First-principles data

MgPS2Se (No. 12) by HSE06 hybrid DFT => calculated E_g^dir 3.47 eV, calculated energy gap including spin-orbit interaction 3.43 eV
TmBi (thulium monobismuthide) (No. 225), hole carriers by r²SCAN + SOC (remark: The undoped crystal's own electrons and holes change the coefficient by 10 μV/K or more up to 10²¹ per cm³ at 300 K, up to 10²¹ at 600 K and up to 10²¹ at 900 K, and the second set's often at heavier doping and lower temperature too. Those values, of which some even have their sign reversed, hang on the overlap, and on giving electrons and holes the same relaxation time. r2SCAN can close a real gap. In the DFT code and without spin-orbit coupling, HSE06 gives these bands no gap) => absolute Seebeck coefficient S(T = 600 K) at doping level N = 1e+18 cm⁻³ -12 μV K⁻¹, absolute Seebeck coefficient S(T = 600 K) at doping level N = 1e+19 cm⁻³ -12 μV K⁻¹, absolute Seebeck coefficient S(T = 600 K) at doping level N = 1e+20 cm⁻³ -12 μV K⁻¹, absolute Seebeck coefficient S(T = 600 K) at doping level N = 1e+21 cm⁻³ -2 μV K⁻¹
Co2TaZr (No. 11) by r2SCAN meta-GGA => Co spin moment magnitude (with SOC) 0.85 Bohr magnetons
Au4Cu9Sr (No. 140) by r2SCAN meta-GGA => line resistivity at 8 nm linewidth and 300 K (square cross-section, r2SCAN) 23.7 μΩ-cm
Cd3Cl16Mn5 (No. 8) by r²SCAN+U => enthalpy of formation -1.52 eV/atom
amorphous B-H-Si (25 at.% H and 6 at.% Si, balance B, 1.876 g/cc) by r²SCAN with HSE06's shift (remark: a learned potential made the glass; this method failed a lab check: refractive index) => refractive index n at λ = 633 nm 2.830
MoAs2 (molybdenum diarsenide) (No. 194) by DFT (PBEsol) => mean atomic volume 18.6 Å3/atom; vs expt.: MoAs2 (C2): volume = 16.77 Å³/atom (diffraction)
Te4Ti5 (No. 87), copper at the titanium position (CuTi) (12-fold site), 1 in 15 by HSE06 hybrid DFT => density of states within about 0.4 eV of the Fermi energy 0.512 states/eV per atom
Ag2Cu3Rh (No. 38) by BEEF-vdW => density of states within about 0.2 eV of the Fermi energy 0.350 states/eV per atom
Cu12Sb4S13 (I-43m) by OFR2 => mean atomic volume 18.4 Å3/atom; vs expt.: volume = 19.00 Å³/atom (295 K, diffraction)
BiGaSn (No. 107), -1% biaxial strain in the (100) plane by r2SCAN meta-GGA => density of states within about 0.2 eV of the Fermi energy 0.489 states/eV per atom, mean Fermi speed 11.24 10⁵ m/s, E(ε) − E(0) 1.083 meV atom⁻¹, mean in-plane stress σ_∥ (positive = tensile) -0.374 GPa
Mo(110) on Sr-ended SrZrO3(101) (orthorhombic perovskite structure) by r²SCAN+rVV10 (remark: this method failed a lab check: a work of adhesion's change between two substrates) => ideal work of separation 1.09 J/m2, work of adhesion (capped at twice the metal surface energy) 1.09 J/m2, contact angle (CA) 133 degrees
Cu2FePd (No. 119) by DFT-LDA => magnetic moment per atom 0.80 μB per atom
CuInO3SSr2 (102) surface (No. 129), terminated by O over In, SrO and Cu by r2SCAN meta-GGA => outward relaxation of surface O atoms relative to the slab center 0.05 Å
H5La2Rh2 (No. 74) by r2SCAN meta-GGA => unscreened plasma frequency 4.83 eV, rms band velocity at the Fermi level 5.68 ×10⁵ m/s, ρ·λ 12.6 ×10⁻¹⁶ Ω m², minimum plasma energy ħω_p 4.70 eV, maximum plasma energy ħω_p 4.92 eV, ρ_0λ along the best axis 12.0 ×10⁻¹⁶ Ω m²
Au4InSn3 (P2/c), 119Sn Mössbauer spectrum by r2SCAN meta-GGA => average isomer shift relative to CaSnO3 or SnO2 2.41 mm/s
chromium orthovanadate-III (011) surface by r2SCAN meta-GGA => surface energy per unit area 1.01 J/m2
F6NaRb2V (No. 166) by r²SCAN+U => absolute difference between majority- and minority-spin VBM energies 3.43 eV, opposite-spin conduction band edge above the CBM 1.24 eV
CoCu11 (No. 12) by HSE06 hybrid DFT => enthalpy of formation 0.00 eV/atom
half-Heusler AsIrTi, conduction-band electrons by HSE06 + SOC => absolute Seebeck coefficient S(T = 300 K) at doping level N = 1e+18 cm⁻³ -344 μV K⁻¹, absolute Seebeck coefficient S(T = 300 K) at doping level N = 1e+19 cm⁻³ -164 μV K⁻¹, absolute Seebeck coefficient S(T = 300 K) at doping level N = 1e+20 cm⁻³ -95 μV K⁻¹, absolute Seebeck coefficient S(T = 300 K) at doping level N = 1e+21 cm⁻³ -79 μV K⁻¹
AlGa2InO6 (No. 15), at 600 K by r2SCAN meta-GGA => a-axis κ_ph within one 100 nm crystallite 3.1 W m-1 K-1, intragrain lattice thermal conductivity along b for a grain size of 100 nm 3.9 W m-1 K-1, single-grain lattice thermal conductivity κ_l (c axis, 100 nm grain) 5.0 W m-1 K-1
I2K2ORb2 (No. 139) by r²SCAN+rVV10 => mean atoms-in-molecules (AIM) charge on Rb 0.79 e, mean atoms-in-molecules (AIM) charge on K 0.79 e, mean atoms-in-molecules (AIM) charge on O -1.51 e, mean atoms-in-molecules (AIM) charge on I -0.82 e
O16Sn7Ti (No. 71), oxygen interstitial (O_{i}), in the growth that favours it most by r²SCAN with HSE06 band edges (remark: further charges may be stable) => defect formation energy of the 0 charge state for E_F at the valence band edge 3.33 eV, defect formation energy of the -1 charge state for E_F at the valence band edge 6.68 eV, defect formation energy of the -2 charge state for E_F at the valence band edge 9.46 eV
S6Sn2Te (No. 162) by HSE06 + SOC => intrinsic σ/τ at 900 K 0.0028 ×10¹⁸ per Ω m s